First-principles data

Formula  Symmetry  Case  Theory  Remark  Result  observed
Y3MnPt12  P4/mmm, #123  -  DFT (r2SCAN)  -  energy above hull 16 meV/atom; cohesive energy 6.14 eV/atom; states at Fermi level 0.80 per eV per atom; unenhanced Sommerfeld coefficient 30.2 mJ/(mol K²); density 16.59 g/cm³; formation energy with spin-orbit coupling -0.864 eV/atom  -
rock-salt NaI  -  -  r2SCAN+rVV10  -  isochoric heat capacity (50 K) 28.2 J/(mol K); isochoric heat capacity (100 K) 41.8 J/(mol K); isochoric heat capacity (200 K) 47.6 J/(mol K); isochoric heat capacity (298 K) 48.8 J/(mol K); isochoric heat capacity (600 K) 49.6 J/(mol K); isochoric heat capacity (1000 K) 49.8 J/(mol K)  heat capacity = 52.09 J/(mol K) (298 K)
TiIrCu4  F-43m  -  PBEsol+DMFT  -  electronic heat capacity coefficient γ 15.624 mJ/(mol K²)  -
CrFeSb4  P2/m, #10  -  DFT (r2SCAN)  -  energy above hull 70 meV/atom; cohesive energy 3.03 eV/atom; states at Fermi level 0.53 per eV per atom; unenhanced Sommerfeld coefficient 7.50 mJ/(mol K²); density 7.48 g/cm³; formation energy with spin-orbit coupling 0.022 eV/atom  -
FeNi14Sb  P4/mmm, #123  -  DFT (r2SCAN)  -  energy above hull 51 meV/atom; cohesive energy 4.54 eV/atom; states at Fermi level 1.21 per eV per atom; unenhanced Sommerfeld coefficient 45.6 mJ/(mol K²); density 9.31 g/cm³; formation energy with spin-orbit coupling -0.014 eV/atom  -
BaRhZn2Ga  P4/mmm  -  DFT (r2SCAN)  -  energy above hull 13 meV/atom; cohesive energy 3.14 eV/atom; states at Fermi level 0.47 per eV per atom; unenhanced Sommerfeld coefficient 5.60 mJ/(mol K²); density 6.41 g/cm³  -
VW  Cmme  -  PBEsol+DMFT  -  electronic heat capacity coefficient γ 4.482 mJ/(mol K²)  -
Ca6Ag3Si5  Cm  -  DFT (r2SCAN)  -  energy above hull 3 meV/atom; cohesive energy 3.68 eV/atom; states at Fermi level 0.38 per eV per atom; unenhanced Sommerfeld coefficient 12.6 mJ/(mol K²); density 3.63 g/cm³  -
PtNiO2  R-3m, #166  -  PBEsol+DMFT  not the ground state  electronic heat capacity coefficient γ 45.60 mJ/(mol K²)  -
BaPdSi  P21/c  -  DFT (r2SCAN)  -  energy above hull 43 meV/atom; cohesive energy 4.36 eV/atom; states at Fermi level 0.37 per eV per atom; unenhanced Sommerfeld coefficient 2.61 mJ/(mol K²); density 5.82 g/cm³  -
Ti3ZnC2 MAX phase  -  -  PBEsol+DMFT at 600 K with a fixed double counting  -  magnetic ions' share of the states at the poorer edge of the gap by DMFT, taken as 0 if there is no gap or a wide band sets it 0.00 %; electronic heat capacity coefficient by DMFT 6.12 mJ/(mol K²)  -
Au5Ga  Cmmm, #65  -  DFT (r2SCAN)  -  energy above hull 49 meV/atom; cohesive energy 3.35 eV/atom; states at Fermi level 0.28 per eV per atom; unenhanced Sommerfeld coefficient 3.96 mJ/(mol K²); density 16.91 g/cm³; formation energy with spin-orbit coupling -0.032 eV/atom  -
CoPt4  I4/mmm, #139  -0.8% biaxial strain in the (001) plane  PBEsol+DMFT  -  electronic heat capacity coefficient γ 58.75 mJ/(mol K²)  -
Co2VGe  P6_3/mmc, #194  -  DFT (r2SCAN)  -  energy above hull 163 meV/atom; cohesive energy 4.62 eV/atom; states at Fermi level 0.45 per eV per atom; unenhanced Sommerfeld coefficient 4.24 mJ/(mol K²); density 8.22 g/cm³  -
Fe3Sn2  R-3m, #166  +3% uniaxial strain along [0001], other dimensions held  PBEsol+DMFT  -  electronic heat capacity coefficient γ 131.50 mJ/(mol K²)  -
CaY2HfAs4  P2/m, #10  -  DFT (r2SCAN)  -  energy above hull 57 meV/atom; cohesive energy 5.05 eV/atom; states at Fermi level 0.12 per eV per atom; unenhanced Sommerfeld coefficient 2.16 mJ/(mol K²); density 6.14 g/cm³; formation energy with spin-orbit coupling -1.531 eV/atom  -
Zn4OS3  P-43m, #215  -  DFT (r2SCAN)  -  isochoric heat capacity (50 K) 43.2 J/(mol K); isochoric heat capacity (100 K) 95.2 J/(mol K); isochoric heat capacity (200 K) 154.4 J/(mol K); isochoric heat capacity (298 K) 176.0 J/(mol K); isochoric heat capacity (600 K) 193.6 J/(mol K); isochoric heat capacity (1000 K) 197.6 J/(mol K)  -
Ta3B4  Immm  -  DFT (r2SCAN)  -  volume at 300 K 10.39 Å³/atom; density at 300 K 13.38 g/cm³; static bulk modulus 307 GPa; bulk modulus at 0 K 301 GPa; bulk modulus at 300 K 298 GPa; heat capacity at constant pressure at 300 K 126.0 J/(mol K)  volume = 10.30 Å³/atom (diffraction), density = 13.6 g/cm³ (δ, orthorhombic, theoretical density)
RuB4  P4_2/nmc, #137  -  a learned potential, harmonic, at constant volume, without any electrons' part, on a structure that the potential relaxed and DFT didn't  -  harmonic heat capacity at 298 K by a learned potential 75.5 J/(mol K)  -
Ba2Zn2SnGe  P-6m2, #187  -  DFT (r2SCAN)  -  energy above hull 14 meV/atom; cohesive energy 2.96 eV/atom; states at Fermi level 0.20 per eV per atom; unenhanced Sommerfeld coefficient 2.76 mJ/(mol K²); density 5.56 g/cm³; formation energy with spin-orbit coupling -0.603 eV/atom  -
Ru3Ir2Co5  P3m1, #156  -  PBEsol+DMFT  -  electronic heat capacity coefficient γ 103.6 mJ/(mol K²)  -
SrCaAg2  Amm2  -  DFT (r2SCAN)  -  energy above hull 12 meV/atom; cohesive energy 2.69 eV/atom; states at Fermi level 0.62 per eV per atom; unenhanced Sommerfeld coefficient 5.88 mJ/(mol K²); density 4.87 g/cm³  -
Sr2InPbP  P2_1/m, #11  -  r2SCAN+rVV10  -  energy above hull 52 meV/atom; cohesive energy 3.47 eV/atom; states at Fermi level 0.03 per eV per atom; unenhanced Sommerfeld coefficient 0.40 mJ/(mol K²); density 5.39 g/cm³; formation energy with spin-orbit coupling -0.840 eV/atom  -
ordered Ga0.25Al0.75N  Pmn2_1, #31  -  DFT (r2SCAN)  -  isochoric heat capacity (50 K) 1.4 J/(mol K); isochoric heat capacity (100 K) 7.4 J/(mol K); isochoric heat capacity (200 K) 20.8 J/(mol K); isochoric heat capacity (298 K) 31.0 J/(mol K); isochoric heat capacity (600 K) 43.6 J/(mol K); isochoric heat capacity (1000 K) 47.4 J/(mol K)  -
Co(CH4N2S)2(SCN)2  P-1, #2  -  r2SCAN+rVV10  -  isochoric heat capacity (50 K) 74 J/(mol K); isochoric heat capacity (100 K) 150 J/(mol K); isochoric heat capacity (200 K) 244 J/(mol K); isochoric heat capacity (298 K) 306 J/(mol K); isochoric heat capacity (600 K) 407 J/(mol K); isochoric heat capacity (1000 K) 469 J/(mol K)  -
LaMgGa  P-62m, #189  -  DFT (r2SCAN)  -  energy above hull 0.0 meV/atom; cohesive energy 3.38 eV/atom; states at Fermi level 0.15 per eV per atom; unenhanced Sommerfeld coefficient 1.05 mJ/(mol K²); density 5.03 g/cm³  -
TaPt2Zn2  Cmmm, #65  -  DFT (r2SCAN)  -  energy above hull 96 meV/atom; cohesive energy 4.95 eV/atom; states at Fermi level 0.31 per eV per atom; unenhanced Sommerfeld coefficient 3.70 mJ/(mol K²); density 15.6 g/cm³; formation energy with spin-orbit coupling -0.485 eV/atom  -
Fe4IrAl5  P4/mmm  (110) surface, 8.2 Å film  PBEsol+DMFT  -  electronic heat capacity coefficient γ 138.3 mJ/(mol K²)  -
ScCrO4  I41/amd  (110) surface, 4.8 Å film  PBEsol+DMFT  -  electronic heat capacity coefficient γ 35.724 mJ/(mol K²)  -
Sc4SbTe4  C2/m  -  r2SCAN+rVV10  -  energy above hull 6 meV/atom; cohesive energy 4.67 eV/atom; states at Fermi level 0.30 per eV per atom; unenhanced Sommerfeld coefficient 6.39 mJ/(mol K²); density 5.44 g/cm³; formation energy with spin-orbit coupling -1.371 eV/atom  -
Mg6NiAg5  Immm, #71  -  DFT (r2SCAN)  -  energy above hull 28 meV/atom; cohesive energy 2.61 eV/atom; states at Fermi level 0.33 per eV per atom; unenhanced Sommerfeld coefficient 9.5 mJ/(mol K²); density 5.94 g/cm³  -
BaPt2SnAs  P2_1/m, #11  -  DFT (r2SCAN)  -  energy above hull 53 meV/atom; cohesive energy 4.79 eV/atom; states at Fermi level 0.39 per eV per atom; unenhanced Sommerfeld coefficient 4.65 mJ/(mol K²); density 10.48 g/cm³; formation energy with spin-orbit coupling -0.857 eV/atom  -